DFT results

r²SCAN run on monoclinic La₂NiZn in P2₁/m finished: volume = 25.4 Å³/atom
r2SCAN+U run on Li₆CoCl₈ Suzuki phase finished: shear modulus = 20.3 GPa, Young's modulus = 49.9 GPa, Poisson ratio = 0.23, density = 2.38 g/cm³, hydrostatic bulk modulus = 30.9 GPa, universal anisotropy index = 0.13
r2SCAN+U run on tetragonal Li₂FeF₄ in I4/m finished: net magnetic moment = 0.00 μB/atom
r2SCAN+D3(BJ) run on rhombohedral C₃H₁₂AlN in R3m finished: volume = 9.2 Å³/atom
r²SCAN run on orthorhombic Y₆Al₃O in Cmc2₁ finished: bulk modulus = 59 GPa
HSE run on tetragonal ordered Ba₀.₂₅Sr₀.₇₅TiO₃ in I4mm, barium 3d5/2 core state finished: binding energy from the valence band top = 772.35 eV
r²SCAN run on tetragonal ScRh₄PdGa₂ in P4/mmm finished: mean spins with what they induce (Rh) = 0.22 μB, mean spins with what they induce (Pd) = 0.33 μB
r2SCAN+rVV10 run on monoclinic Ba₄SiI₃ in P2/c finished: mean Bader charge (Ba) = 1.24 e, mean Bader charge (Si) = -2.20 e, mean Bader charge (I) = -0.92 e
r²SCAN run on tetragonal ordered ScGa₀.₅Al₀.₅ in P4/mmm finished: bulk modulus = 82 GPa
r²SCAN run on tetragonal NiCu₃ in P4/mmm finished: states at the Fermi level per eV per atom of its element (Ni 3d) = 0.96, states at the Fermi level per eV per atom of its element (Cu 3d) = 0.14
r²SCAN run on hexagonal Zr₄GaSnC₂ in P-6m2 (remark: metallic, and in good metals electrons carry most of the heat) finished: electronic thermal conductivity by Wiedemann Franz at 300 K = 34 W/(m K), bulk over shear modulus = 1.46, longitudinal sound speed = 6.21 km/s, transverse sound speed = 3.72 km/s, mean sound speed = 4.11 km/s, Debye temperature = 471 K, minimum lattice thermal conductivity = 1.1 W/(m K)
r²SCAN run on monoclinic Ca₈CuSn₂ in C2/m finished: permittivity at 633 nm (ε1) = -0.46, permittivity at 633 nm (ε2) = 14
r²SCAN run on Sr2Zn2Al in Immm finished: elastic constant (C11) = 101 GPa, elastic constant (C12) = 30.8 GPa, elastic constant (C13) = 9.3 GPa, elastic constant (C22) = 33.5 GPa, elastic constant (C23) = 21.0 GPa, elastic constant (C33) = 72.1 GPa
r2SCAN+rVV10 run on SiO₂ (001) (P4₁2₁2) on a M'-type GdTaO₄ (11-1) substrate finished: shortest distance across = 1.65 Å
GW (G₀W₀@r2SCAN) run on tetragonal Ag₂CdSiS₄ in I-42m finished: calculated least direct gap = 2.35 eV, quasiparticle weight at valence top = 0.77, quasiparticle weight at conduction bottom = 0.81, calculated band gap with spin-orbit coupling = 2.23 eV, calculated least direct gap with spin-orbit coupling = 2.32 eV; vs experiment: Ag2CdSiS4 (Pmn21): band gap 2.56 eV (powder, diffuse reflectance)
r²SCAN run on tetragonal SrNbIr in P4/nmm finished: quadrupole coupling size (Nb) = 61.3 MHz, highest NQR line (Nb) = 10.2 MHz
r²SCAN run on orthorhombic CeNi₂Al₅ in Immm finished: nearest neighbours (Ni–Al) = 2.27 Å, nearest neighbours (Ce–Ni) = 3.19 Å
r2SCAN with HSE06 band edges run on cubic BiRhSe in P2₁3, Rh vacancy defect (remark: further charges may be stable) finished: transition level above valence band (0/-1) = 0.34 eV, transition level below conduction band (0/-1) = 0.37 eV, transition level above valence band (-1/-2) = 0.47 eV, transition level below conduction band (-1/-2) = 0.23 eV
r²SCAN run on hexagonal Hf₃Zr₃MnTe₂ in P-62m finished: calculated band gap with spin-orbit coupling = 0.00 eV
r²SCAN run on orthorhombic Y₂PtCu in Pmn2₁ finished: bulk modulus = 92 GPa
r²SCAN run on (001)-oriented monoclinic Ba₂Nb₆O₁₅(TeO₃)₂ surface in C2/m, half a layer of O termination above Ba, from the bulk band edges finished: surface ionization energy = 5.86 eV
r2SCAN+rVV10 run on monoclinic Pt₃Rh₆Se₁₆ in P2/m finished: volume = 20.9 Å³/atom
r²SCAN run on WCr2 in Fd-3m finished: interband ε2 (3 eV) = 25, interband ε2 (5 eV) = 22
r2SCAN+rVV10 run on rhombohedral K₂Sn₂O₃ finished: density = 4.16 g/cm³, energy above competing phases = 8 meV/atom, cohesive energy = 4.10 eV/atom; vs experiment: density 3.98 g/cm³ (rhombohedral)
HSE run on rhombohedral NaRh(CO₃)₂ in R-3 finished: calculated least direct gap = 3.96 eV, calculated band gap with spin-orbit coupling = 3.91 eV
r²SCAN run on orthorhombic Ru₃Pt in Pmma finished: volume = 13.9 Å³/atom
r²SCAN run on monoclinic Ra₂Mg₃H₁₀ in C2/m finished: calculated band gap = 3.65 eV
r2SCAN+rVV10 run on monoclinic Cu₂CdGeTe₃Se in Cm finished: mean phonon frequency = 128 cm-1, Debye temperature of the mean phonon frequency = 246 K, widest phonon gap = 21 cm-1, zero point energy = 23.8 meV/atom, isochoric specific heat at 298 K = 0.248 J/(g K)
r²SCAN run on orthorhombic IrS₂ (iridium disulfide) in Pnma, at 300 kelvin finished: lattice thermal conductivity = 25 W/(m K), isotopically pure lattice thermal conductivity = 25 W/(m K), lattice thermal conductivity in 100 nm grains = 12 W/(m K), lattice thermal diffusivity = 12 mm²/s, isochoric heat capacity = 2.10 MJ/(m³ K), heat capacity weighted anharmonic linewidth percent of frequency = 0.37
r2SCAN+rVV10 run on monoclinic RuBrCl₅ in C2/c finished: Neel temperature = 24 K, mean field temperature = 35 K, Curie Weiss temperature = -24 K, magnon bandwidth = 11 meV, fastest magnon speed = 5.1 km/s, slowest magnon speed = 3.1 km/s
r²SCAN run on tetragonal Pt₄₅Zn₁₀Sb₅N in P4/m, NM calculation finished: volume = 15.3 Å³/atom
r²SCAN run on tetragonal CoPtGa₂ in P4/mmm finished: sizes of spin moments (with spin-orbit coupling, Co) = 1.10 μB, net spin moment (with spin-orbit coupling) = 1.03 μB per formula unit